With Stillinger-Weber (force field), we obtain for Hg4CdSeTe4 [R3m] (+1.2% shear strain between [11-20] and [0001]) an energy relative to the unstrained cell of 0.211 meV/atom and a shear stress of 0.177 GPa.
With r2SCAN meta-GGA, we obtain for P3 S1 Sc4 [No. 65] a colour CIELAB (L*) of 66, a colour CIELAB (a*) of -2, a colour CIELAB (b*) of -3 and a colour CIELAB (C*) of 4.
With r2SCAN + SOC, we obtain for CB electrons in lutetium disilicate [No. 14] a highest power factor over relaxation time (300 K) of 2.8 ×10¹⁰ W/(m K² s), a highest power factor over relaxation time (600 K) of 7.8 ×10¹⁰ W/(m K² s) and a highest power factor over relaxation time (900 K) of 14 ×10¹⁰ W/(m K² s).
With HSE06+D3(BJ), we obtain for As2 Bi1 Sb1 [No. 160] a density of states within about 0.4 eV of the Fermi level of 0.179 states/eV per atom.
Calculations on Au(111) on In2O3(110) (bixbyite structure) with r2SCAN+rVV10 (remark: this method failed a lab check: a work of adhesion's change between two substrates) yield a work of separation of 1.14 J/m², a work of adhesion (at most twice the metal's surface energy) of 1.14 J/m² and a contact angle of 94 degrees.
Calculations on aluminium(II) oxide [No. 44] with LAK yield an electron effective mass of 0.73 m_e.
With vdW-DF-cx, we obtain for Ba2 Ir1 O6 Zn1 [No. 225] (+1% (001) biaxial strain) (remark: not the ground state) a magnetic moment of 0.26 μB/atom.
With HSE06 + SOC, we obtain for electrons in Cs2NaGaF6 [R-3m] a highest power factor over relaxation time (300 K) of 2.9 ×10¹⁰ W/(m K² s), a highest power factor over relaxation time (600 K) of 8.0 ×10¹⁰ W/(m K² s) and a highest power factor over relaxation time (900 K) of 14 ×10¹⁰ W/(m K² s).
With MACE-MPA-0 (machine-learned potential), we obtain for Ag3 As11 [No. 8] (+2% equibiaxial strain in (001), other strain components zero) (remark: without LO-TO splitting) a highest zone-center phonon of 234 cm-1.
Measurements on In2S3 (I41/amd) find a bulk modulus of 63 GPa (powder, high-pressure X-ray diffraction). With r2SCAN+rVV10, we obtain for diindium trisulfide [No. 36] a highest mode slope of 5.5 cm-1/GPa, a highest mode Gruneisen parameter of 0.53, a least Gruneisen parameter of modes from 50 cm-1 of 0.0 and a bulk modulus of 35 GPa.
Calculations on Ir1 La1 Sr1 [No. 63] with r2SCAN meta-GGA yield a bulk modulus of 36 GPa.
Calculations on Co1 Cu1 O6 Te1 [No. 7] with r2SCAN+U yield a field gradient Vzz (Cu) of -0.62 ×10²¹ V/m², a field gradient's asymmetry (Cu) of 0.73, a quadrupole coupling size (Cu) of 3.31 MHz, a highest NQR line (Cu) of 1.80 MHz, a field gradient Vzz (Co) of -1.98 ×10²¹ V/m² and a field gradient's asymmetry (Co) of 0.21.
With r2SCAN meta-GGA, we obtain for CdZnTe2(110) covered by Nb3In an interface energy of 0.78 J/m².
Calculations on the (001) face of laurionite-type barium hydroxide iodide (I-terminated, with H beneath, from the bulk band edges) with r2SCAN+rVV10 yield a surface ionization energy of 6.34 eV.
Calculations on Th4SiAs3 [P2/c] with r2SCAN meta-GGA yield a resistivity at 300 K of 22.2 μΩ cm.
Calculations on Al1 Ga1 O8 Sb2 [No. 3] (-1% (001) biaxial strain) with DD-r2SCANH yield a calculated smallest direct gap of 5.052 eV.